Heusler LiPd2Ge in Fm-3m by vdW-DF-cx → longitudinal sound velocity 4.50 km/s, transverse sound velocity 1.91 km/s, Debye temperature TD 250 K; vs experimental value: Debye temperature 244 K (from the heat capacity's T³ term, on a polycrystal)
non-crystalline AlBZrOxNy (Al:B:Zr = 70:25:5, O:N = 77:23) by r2SCAN+rVV10 (remark: a learned potential made the glass) → longitudinal sound velocity 7.91 km/s, transverse sound velocity 4.34 km/s
non-crystalline Si0.72B0.28O1.86 by r2SCAN+rVV10 (remark: a learned potential made the glass; the cells have voids) → longitudinal sound velocity 5.31 km/s, transverse sound velocity 3.16 km/s
non-crystalline SiBYAlOxNy (Si:B:Y:Al = 62:17:11:10, O:N = 80:20) by r2SCAN+rVV10 (remark: a learned potential made the glass) → longitudinal sound velocity 6.40 km/s, transverse sound velocity 3.74 km/s
Ti2GeC MAX phase in P63/mmc, no. 194 by revPBE → longitudinal sound velocity 7.21 km/s, transverse sound velocity 4.33 km/s, Debye temperature TD 596 K; vs experimental value: Debye temperature 728 K (211 MAX phase, from elastic constants)